Ca₂La₂Ru (P4/mmm) was studied in PBEsol+DMFT, where its electronic specific heat coefficient C_el/T equals 10.405 mJ/(mol K²).
Within DFT-PBEsol, Co4Si3Ge5 (P-43m) is found to have a coefficient of linear expansion at 300 K averaged over the three principal axes of 11.37 ppm/K, a mode-averaged Grüneisen parameter at T = 300 K of 1.840, a heat capacity C_p at 300 K of 281.4 J/(mol K) and a standard entropy at 298.15 K of 334.1 J/(mol K).
Within r2SCAN+rVV10, Na₂CeSnI₈ (P2/m) is found to have an energy above hull (E_hull) of 73 meV atom⁻¹, a cohesive energy of 2.93 eV/atom, a DOS at the Fermi level of 0.72 per eV per atom, a band value of the electronic specific heat coefficient of 20.3 mJ/(mol K²), a density of 4.52 g cm⁻³ and a formation enthalpy with spin-orbit coupling of -1.111 eV/atom.
Within DFT-r2SCAN, Ti7Al (Fm-3m) is found to have an energy above hull (E_hull) of 89 meV atom⁻¹, a cohesive energy of 4.61 eV/atom, a DOS at the Fermi level of 1.14 per eV per atom, a band value of the electronic specific heat coefficient of 21.52 mJ/(mol K²) and a density of 4.39 g cm⁻³.
the SrCo₂Sb₂(101) surface (I4/mmm) (8.0 Å film) was studied in PBEsol+DMFT, where its electronic specific heat coefficient C_el/T equals 42.895 mJ/(mol K²).
Ag₅Al₂ (Immm) was studied in DFT-r2SCAN, where its energy above hull (E_hull) equals 53 meV atom⁻¹, its cohesive energy equals 3.08 eV/atom, its DOS at the Fermi level equals 0.28 per eV per atom, its band value of the electronic specific heat coefficient equals 4.55 mJ/(mol K²) and its density equals 8.44 g cm⁻³.
Within DFT-r2SCAN, ScCuOTe (P4/nmm) is found to have a coefficient of linear expansion at 300 K averaged over the three principal axes of 16.41 ppm/K, an α_⊥c(300 K) of 18.09 ppm/K, a CTE ∥ c at 300 K of 13.03 ppm/K, a mode-averaged Grüneisen parameter at T = 300 K of 2.015, a heat capacity C_p at 300 K of 91.68 J/(mol K) and a standard entropy at 298.15 K of 127.60 J/(mol K).
BaTh₂P₃ (P6₃/mmc) was studied in r2SCAN+rVV10, where its energy above hull (E_hull) equals 4 meV atom⁻¹, its cohesive energy equals 5.89 eV/atom, its DOS at the Fermi level equals 0.32 per eV per atom, its band value of the electronic specific heat coefficient equals 4.50 mJ/(mol K²), its density equals 6.90 g cm⁻³ and its formation enthalpy with spin-orbit coupling equals -1.632 eV/atom.
Within DFT-r2SCAN, Zr₆MoIn (R3̄) is found to have an energy above hull (E_hull) of 104 meV atom⁻¹, a cohesive energy of 5.34 eV/atom, a DOS at the Fermi level of 0.96 per eV per atom, a band value of the electronic specific heat coefficient of 18.16 mJ/(mol K²) and a density of 7.17 g cm⁻³.
RuAl₂ (Fddd) was studied in DFT-r2SCAN, where its lowest zone-centre optic mode frequency (negative when imaginary) equals 133.9 1/cm, its coefficient of linear expansion at 300 K averaged over the three principal axes equals 7.650 ppm/K, its mode-averaged Grüneisen parameter at T = 300 K equals 1.647, its heat capacity C_p at 300 K equals 64.68 J/(mol K) and its standard entropy at 298.15 K equals 64.14 J/(mol K). In the lab, RuAl2 (Fddd) shows a heat capacity of 62.01 J/(mol K) (orthorhombic TiSi2 type, ceramic, 300 K, laser flash).
Y₂Ru (P6̄2m) was studied in DFT-r2SCAN, where its energy above hull (E_hull) equals 61 meV atom⁻¹, its cohesive energy equals 5.11 eV/atom, its DOS at the Fermi level equals 0.25 per eV per atom, its band value of the electronic specific heat coefficient equals 1.80 mJ/(mol K²) and its density equals 6.47 g cm⁻³.
Within DFT-r2SCAN, V₁₂Sn₃Sb (Pmmm) is found to have an energy above hull (E_hull) of 16 meV atom⁻¹, a cohesive energy of 4.44 eV/atom, a DOS at the Fermi level of 0.61 per eV per atom, a band value of the electronic specific heat coefficient of 23.0 mJ/(mol K²), a density of 7.33 g cm⁻³ and a formation enthalpy with spin-orbit coupling of -0.163 eV/atom.
Within DFT-r2SCAN, LaSc₅Zn₄ (P4/mmm) is found to have an energy above hull (E_hull) of 32 meV atom⁻¹, a cohesive energy of 3.30 eV/atom, a DOS at the Fermi level of 0.89 per eV per atom, a band value of the electronic specific heat coefficient of 21.0 mJ/(mol K²) and a density of 4.97 g cm⁻³.
RuIr3O8 (Immm) was studied in DFT-r2SCAN, where its Cv (T = 50 K) equals 19 J/(mol K), its Cv (T = 100 K) equals 67 J/(mol K), its Cv (T = 200 K) equals 151 J/(mol K), its Cv (T = 298 K) equals 205 J/(mol K), its Cv (T = 600 K) equals 269 J/(mol K) and its Cv (T = 1000 K) equals 288 J/(mol K).
AgBiF₄ (P4/mmm) was studied in r2SCAN, harmonic, at constant volume, where its isochoric heat capacity at 298 K from r2SCAN harmonic lattice dynamics equals 138.6 J/(mol K).
Within PBEsol+DMFT, V₂Fe₃Co (P6₃/mmc) is found to have an electronic specific heat coefficient C_el/T of 34.530 mJ/(mol K²).
Within r2SCAN+rVV10, amorphous Si₀.₃₅Al₀.₂₈B₀.₂Mg₀.₁₇O₁.₅₉ (remark: a learned potential made the glass) is found to have a phonon entropy at 300 K of 1.68 k_B per atom and a zero-point energy of 102 meV atom⁻¹.
Within DFT-r2SCAN, Rh6CuIn5 (Cmmm) is found to have an energy above hull (E_hull) of 0.0 meV atom⁻¹, a cohesive energy of 4.49 eV/atom, a DOS at the Fermi level of 0.21 per eV per atom, a band value of the electronic specific heat coefficient of 5.9 mJ/(mol K²) and a density of 10.98 g cm⁻³.
K₃Au₃As₂ (R3̄m) was studied in r2SCAN+rVV10, where its phonon entropy S_ph(50 K) equals 79.2 J/(mol K), its phonon entropy S_ph(100 K) equals 173.6 J/(mol K), its phonon entropy S_ph(200 K) equals 296.0 J/(mol K), its phonon entropy S_ph(298 K) equals 372.8 J/(mol K), its phonon entropy S_ph(600 K) equals 509.6 J/(mol K) and its phonon entropy S_ph(1000 K) equals 611.2 J/(mol K).
VHf2S3Se3 (P3m1) (on the lattice of VPt2S3Se3) was studied in PBEsol+DMFT, where its electronic specific heat coefficient C_el/T equals 32.571 mJ/(mol K²).
Within DFT-r2SCAN, HfTa₂Sn (P2₁/m) is found to have an energy above hull (E_hull) of 49 meV atom⁻¹, a cohesive energy of 6.57 eV/atom, a DOS at the Fermi level of 0.57 per eV per atom, a band value of the electronic specific heat coefficient of 5.36 mJ/(mol K²), a density of 13.58 g cm⁻³ and a formation enthalpy with spin-orbit coupling of -0.189 eV/atom.
ordered Mg₀.₇₅Zn₀.₂₅O (P4/mmm) was studied in DFT-r2SCAN, where its equilibrium volume at 300 K equals 9.56 Å^3/atom, its density at 300 K equals 4.39 g cm⁻³, its bulk modulus without zero-point or thermal effects equals 173 GPa, its K(T = 0 K) equals 167 GPa, its K(T = 300 K) equals 164 GPa and its Cp at 300 K equals 39.2 J/(mol K).
Pd₈CuTe₂ (Immm) was studied in DFT-r2SCAN, where its energy above hull (E_hull) equals 28 meV atom⁻¹, its cohesive energy equals 3.95 eV/atom, its DOS at the Fermi level equals 0.38 per eV per atom, its band value of the electronic specific heat coefficient equals 9.9 mJ/(mol K²), its density equals 10.72 g cm⁻³ and its formation enthalpy with spin-orbit coupling equals -0.193 eV/atom.
Y₂RuO₅ (C2/m) was studied in PET-OMat, harmonic, at constant volume, on a structure that the potential relaxed and DFT didn't, where its harmonic vibrational heat capacity at T = 298 K using a machine-learning force field (MLFF) equals 160.0 J/(mol K).